formula & space group & system & method & remark & result & experiment \\
\hline
MnNb₄ & I4/m, no. 87 & ε_biax = +2% in the (001) plane & DFT-r2SCAN & - & lowest optical phonon at the zone centre (negative if imaginary) 148.9 cm⁻¹ & - \\
LaPd₂Zn & Pnma, no. 62 & - & DFT-r2SCAN & - & nearest neighbours (Pd–Zn) 2.58 Å; nearest neighbours (La–Pd) 3.08 Å & - \\
ZnAu2F8 & C2/m & - & DFT-HSE06 & - & theoretical layer band gap 3.99 eV & - \\
AlIn₆Mg₅ & Immm, no. 71 & (001) surface plane, 20.4-Å-thick slab & r2SCAN+rVV10 & - & surface energy 0.8 J/m2 & - \\
omega-phase titanium & - & -1.2% [11̄00] uniaxial strain & DFT-HSE06 & without LO-TO splitting & highest zone-center phonon 252 cm-1 & - \\
Ac₄FeOS₆ & Cm, no. 8 & - & DFT-r2SCAN & - & theoretical band gap 0.5 eV & - \\
CuHfIr₂ & P4/mmm, no. 123 & - & DFT-r2SCAN & - & states at Fermi level with spin-orbit coupling 0.89 per eV per atom; cohesive energy with spin-orbit coupling 6.31 eV/atom & - \\
BrFGe & C2/m, no. 12 & - & r2SCAN+rVV10 & - & density 4.000 g/cm³; mean distance to the nearest neighbour 2.131 Å; lattice constant a 10.55 Å; lattice constant b 3.808 Å; lattice constant c 7.313 Å; β of the conventional cell 104.1 ° & - \\
V4Zn5 & I4/mmm & - & r2SCAN+rVV10 & - & share of the equilibrium shape on {001} 6.7 % & - \\
RuTaZr & Cmcm, no. 63 & - & DFT-r2SCAN & - & states at the Fermi level 0.40 per eV per atom & - \\
Ti3CuAl2 & P2/m & neutral Al vacancy (site 2 of 3), 24-atom cell, from the pure elements & DFT-r2SCAN & - & formation energy 2.9 eV & - \\
muriate of potash (KCl) & - & - & RPBE & - & isotropic shear modulus 7.83 GPa; isotropic Young's modulus 19.5 GPa; isotropic Poisson's ratio 0.247; elastic constant C11 26.4 GPa; elastic constant C12 6.1 GPa; elastic constant C13 6.1 GPa & shear modulus 9.47 GPa (300 K, isotropic average from single-crystal constants), Young's modulus 24 GPa (298 K, forged single crystal), Poisson's ratio 0.259 (298.15 K), C11 40 GPa (NaCl type, single crystal), C12 6.9 GPa (sylvite, single crystal, 298 K) \\
MgNiFeSnSe4 & P63mc & - & HSE06+D3 & - & formation energy -0.8 eV/atom & - \\
PtS₄Sb & C2/m, no. 12 & - & r2SCAN+rVV10 & - & shear modulus 18.3 GPa; Young's modulus 47.7 GPa; Poisson ratio 0.30; density 5.81 g/cm³; hydrostatic bulk modulus 31.3 GPa; universal anisotropy index 3.2 & - \\
spinel CdS₄Sc₂ & - & - & BEEF-vdW & - & lattice constant a 10.860 Å & a = 10.733 Å (spinel) \\
Al₈Cu₄Lu & I4/mmm, no. 139 & - & DFT-r2SCAN & - & field gradient Vzz (Lu) -1.50 ×10²¹ V/m²; field gradient's asymmetry (Lu) 0.00; quadrupole coupling size (Lu) 126 MHz; highest NQR line (Lu) 27.1 MHz; field gradient Vzz (Cu) -2.12 ×10²¹ V/m²; field gradient's asymmetry (Cu) 0.55 & - \\
AlIr₃Si₄Y₂ & P4̄m2, no. 115 & - & DFT-r2SCAN & - & states at the Fermi level per eV per atom of its element (Y 4d) 0.58; states at the Fermi level per eV per atom of its element (Ir 5d) 0.45; states at the Fermi level per eV per atom of its element (Al 3p) 0.23; states at the Fermi level per eV per atom of its element (Si 3p) 0.29 & - \\
scheelite strontium tungsten oxide & I4₁/a, no. 88 & Nb_{W} defect & r2SCAN with HSE06 band edges & further charges may be stable & zero phonon line (electron capture at charge 0) 4.27 eV; relaxation energy (electron capture at charge 0) 1.09 eV; mean phonon energy (electron capture at charge 0) 58 meV; lower bound on the Huang Rhys factor (electron capture at charge 0) 19.0; classical barrier to nonradiative capture (electron capture at charge 0) 2.30 eV; emission peak if radiative (electron capture at charge 0) 3.18 eV & - \\
SSe₇Sn₃Ta & P3m1, no. 156 & - & HSE06+D3(BJ) & - & theoretical band gap 0.0 eV & - \\
AlLaPd & Pnma, no. 62 & - & DFT-r2SCAN & - & interband ε2 (3 eV) 11; interband ε2 (5 eV) 7.3 & - \\
Cl₆CsFr₂I₃ & C2/m, no. 12 & - & DFT-r2SCAN & - & static dielectric constant 7 & - \\
C₇H₄Cl₄FGaO & P2₁/m, no. 11 & - & r2SCAN + spin-orbit coupling & - & valence spin splitting 0.00 meV; valence spin splitting coefficient α 0.00 eV Å; conduction spin splitting 0.00 meV; conduction spin splitting coefficient α 0.00 eV Å & - \\
Ba2GdBiO6 & C2/m & - & DFT-r2SCAN & - & quadrupole coupling size (Gd) 68.5 MHz; highest NQR line (Gd) 38.1 MHz; field gradient Vzz (Bi) -1.01 ×10²¹ V/m²; field gradient's asymmetry (Bi) 0.90; quadrupole coupling size (Bi) 10.3 MHz; highest NQR line (Bi) 1.60 MHz & - \\
Br₆CeMn & P3̄1m, no. 162 & - & DFT-HSE06 & - & sizes of the largest moments within atomic spheres (Mn) 4.53 μB & - \\
BrCl₂F₄IK₄ & Amm2, no. 38 & - & DFT-r2SCAN & - & lowest optical phonon at the zone centre (negative if imaginary) 37.24 cm⁻¹; mean electronic relative permittivity 2.551; long-wavelength refractive index (mean over directions) 1.597 & - \\
FeRu2(CO)6Cl6·2H2O & P21/c & - & r2SCAN+U+rVV10 & - & Curie Weiss temperature -0.54 K & - \\
Ge₆Ir₇Sc₄ & Im3̄m, no. 229 & - & DFT-r2SCAN & - & colour CIELAB (L*) 77; colour CIELAB (a*) -5; colour CIELAB (b*) 1; colour CIELAB (C*) 5 & - \\
plumbous oxide (PbO) & P6₃mc, no. 186 & - & r2SCAN+rVV10 shifted to the HSE06 gap & - & theoretical onset above band gap 0.58 eV; onset of direct absorption at 10 per μm 3.48 eV; direct absorption at 589 nm 0.00 per μm; efficiency of an ideal solar cell 0.5 μm thick by direct absorption 4.1 % & - \\
La2RuPd & P4/mmm & - & DFT-r2SCAN & - & field gradient Vzz (La) -4.17 ×10²¹ V/m²; field gradient's asymmetry (La) 0.00; quadrupole coupling size (La) 20.8 MHz; highest NQR line (La) 4.45 MHz; field gradient Vzz (Ru) 4.01 ×10²¹ V/m²; field gradient's asymmetry (Ru) 0.00 & - \\
Ca₂HfN₄Ta & P2/m, no. 10 & - & WC & - & density of states within about 0.2 eV of the Fermi level 0.189 states/eV per atom & - \\
CaLa₂O₆V & P2₁/c, no. 14 & - & DFT-HSE06 & - & sizes of the largest moments within atomic spheres (V) 0.79 μB & - \\
C₁₂H₉Br₂O₄P & Pc, no. 7 & - & r2SCAN+rVV10 & - & volume 12 Å³/atom & - \\